1. chalcopyrite CuBSe2 (space group I-42d): r²SCAN dNN(B–Se) 2.09 Å, dNN(Cu–Se) 2.38 Å
2. HfSeTe (space group F-43m, no. 216), (100) surface plane, slab thickness = 9.7 Å: HSE VBM depth below vacuum 5.30 eV
3. MnSb5Ti10 (space group I422, no. 97): r²SCAN Ti 3d projected DOS at the Fermi level (states/eV per Ti atom) 0.97, Mn 3d projected DOS at the Fermi level (states/eV per Mn atom) 0.65, Sb 5s projected DOS at the Fermi level (states/eV per Sb atom) 0.008, Sb 5p projected DOS at the Fermi level (states/eV per Sb atom) 0.064
4. As2F12Ra (space group P1, no. 1): r2SCAN+rVV10 dNN(As–F) 1.68 Å, dNN(Ra–F) 2.83 Å
5. F7PtSm (space group P2_1/c, no. 14): r2SCAN shifted to the HSE06 gap index of refraction along b at a wavelength of 589 nm 1.63, refractive index at 589 nm nearly normal to the ab plane 1.63, n (λ = 589 nm, E at 5° to a) 1.64
6. Cu2P2Pt (space group Pca2_1, no. 29): r2SCAN+rVV10 density 9.16 g/cc, energy relative to competing phases 67 meV per atom, cohesive energy 4.71 eV per atom, electronic DOS g(EF) 0.21 per eV per atom
7. Ag6O4Sr (space group Pnna, no. 52): r²SCAN me* 1.10 m_e
8. MgNb2O6 (space group Pbcn): revPBE+D3 (remark: of the electrons alone, at long wavelengths) refractive index 2.21, birefringence Δn 0.221
9. I2Sn2Te (space group R-3m, no. 166), point defect H_{i}: the study of a defect (r2SCAN+rVV10, against HSE06's band edges) E_f(defect) at EF = (EV + EC)/2 for the most favorable chemical potentials 1.50 eV
10. FHoMoO4 (space group P2_1/c, no. 14): r²SCAN effective mass of holes at an angle of 20° to [101] 2.1 m_e, m*h,b 2.7 m_e, effective mass of holes at an angle of 5° to [10−1] 23 m_e
11. Gd2O7Si2 (space group C2/m, no. 12), (100)-plane biaxial strain: +0.75%: DD-RSH-CAM net magnetic moment μ 1.27 μ_B/atom
12. Ca2IrZn (space group Amm2, no. 38): r²SCAN hyperbolic bandwidth 0.00 eV, mean imaginary dielectric constant ε₂ due to interband transitions at wavelengths of 800 to 2500 nm 23
13. cubic Ag (111) contact to rhombohedral SnSb2Te4 (0001): r2SCAN+rVV10 with HSE06 band edges (remark: this method failed a lab check: a barrier's change between two metals on one substrate) Schottky barrier to the conduction band -0.316 eV, Schottky barrier to the valence band 0.534 eV
14. C9H11AlN2 (space group C2/m): r2SCAN+rVV10 number of electrons in occupied 2p states per C atom 3.0, barycentre of the filled part of the C 2p band referenced to the valence band edge Ev -4.42 eV
15. CsRbO (space group R3m), (11-20) surface, 6.2 Å film: r²SCAN VBM depth below vacuum 2.27 eV
16. pyrochlore Ho2O7Sn2: r²SCAN DOS effective mass md* of the conduction band 0.35 m_e, effective density of states in the conduction band at 300 K 5.2e+18 per cm³, energy separation to the next conduction band 1.73 eV, effective mass (holes) 1.8 m_e, density-of-states mass md* for holes 4.5 m_e, effective density of states at the valence band edge at 300 K 2.4e+20 per cm³
17. AsCaCu (space group P6_3/mmc, no. 194), point defect Se_{As}: HSE (+/0) level relative to the valence band maximum 0.49 eV, (+/0) level's depth below the conduction band minimum 0.02 eV
18. La3Y5S8 (space group R-3m): r²SCAN L* value 79, CIE a* 6, b* (CIELAB color) 26, CIELAB chroma C* 27
19. La6Ni2Ru (space group P2_1/c, no. 14): r²SCAN principal EFG component Vzz at the Ni site -6.09 ×10²¹ V/m², Ni-site field-gradient asymmetry parameter 0.41, magnitude of e²qQ/h at the Ni site 23.9 MHz, max. NQR freq. (Ni) 12.3 MHz, principal EFG component Vzz at the Ru site -2.54 ×10²¹ V/m², Ru-site field-gradient asymmetry parameter 0.98
20. Cu2Sb-type AlGeMn, -1% uniaxial strain parallel to [001]: r²SCAN lowest q = 0 optical phonon frequency ν_opt (minus sign if imaginary) 123.7 1/cm
21. K2Li14O14Pb3 (space group Immm, no. 71): r²SCAN ΔE_hull 0.0 meV per atom, cohesive energy 3.94 eV per atom, density 4.61 g/cc, ΔEf with SOC -1.740 eV per atom
22. Ag2O3Ti (space group C2/c, no. 15): r2SCAN, harmonic r2SCAN-calculated lowest optical vibrational frequency at Γ (minus sign for imaginary modes) -21 1/cm, maximum Γ-point phonon frequency ω_max (r²SCAN, no non-analytic term correction) 724 1/cm, ω_min at cell-doubling q-points (r2SCAN, negative if imaginary) -23 1/cm, r²SCAN minimum phonon frequency (negative if imaginary, otherwise set to 0) -23 1/cm, max. phonon freq. (r2SCAN) 738 1/cm
23. O4ScY (space group Cm, no. 8): r²SCAN effective mass of holes normal to the (100) plane 1.1 m_e, m*h,b 2.6 m_e, c-axis hole mass mh,c 8.8 m_e
24. Be2GeSiP4 (space group I-4): r²SCAN DOS effective mass md* of the conduction band 0.35 m_e, effective density of states in the conduction band at 300 K 5.2e+18 per cm³, energy separation to the next conduction band 0.38 eV, effective mass (holes) 0.40 m_e, density-of-states mass md* for holes 1.1 m_e, effective density of states at the valence band edge at 300 K 2.8e+19 per cm³
25. LuNaO8Se2 (space group C2/m, no. 12): r²SCAN magnitude of e²qQ/h at the Lu site 639 MHz, max. NQR freq. (Lu) 137 MHz, principal EFG component Vzz at the Se site -6.30 ×10²¹ V/m², Se-site field-gradient asymmetry parameter 0.23
26. Cu3O5Sn (space group P2_12_12_1, no. 19): r2SCAN+U modulus of elasticity in shear 45 GPa, Young's modulus of elasticity 122 GPa
27. La3SbSe6 (space group Cmc2_1, no. 36), (111) surface plane, Sb-terminated, with 2 Se beneath, from the bulk band edges: r2SCAN+rVV10 CBM depth below vacuum 3.85 eV
28. Cu2S2SeSi (space group Imm2, no. 44), p-type transport: r2SCAN + SOC (remark: The undoped crystal's own electrons and holes change the coefficient by 10 μV/K or more up to 10¹⁹ per cm³ at 600 K and up to 10²⁰ at 900 K, and the second set's often at heavier doping and lower temperature too. Those values, of which some even have their sign reversed, hang on the gap, and on giving electrons and holes the same relaxation time. r2SCAN usually makes a gap too narrow. HSE06 gives these bands a gap of 1.26 eV) thermopower at 900 K for a doping level of 1e+18 cm⁻³ -168 μV/K, thermopower at 900 K for a doping level of 1e+19 cm⁻³ 21 μV/K, thermopower at 900 K for a doping level of 1e+20 cm⁻³ 271 μV/K, thermopower at 900 K for a doping level of 1e+21 cm⁻³ 111 μV/K
29. AlN: BLYP average volume per atom 10.8 Å³ per atom; vs lab value: volume = 10.43 Å³/atom (diffraction)
30. Al6Lu17O36W (space group P1, no. 1): r²SCAN compression modulus 178 GPa
31. AuBr6Os (space group C2/m, no. 12): HSE theoretical band gap 1.27 eV
32. cubic CZr: TM average volume per atom 12.9 Å³ per atom; vs lab value: volume = 12.98 Å³/atom (298 K, diffraction)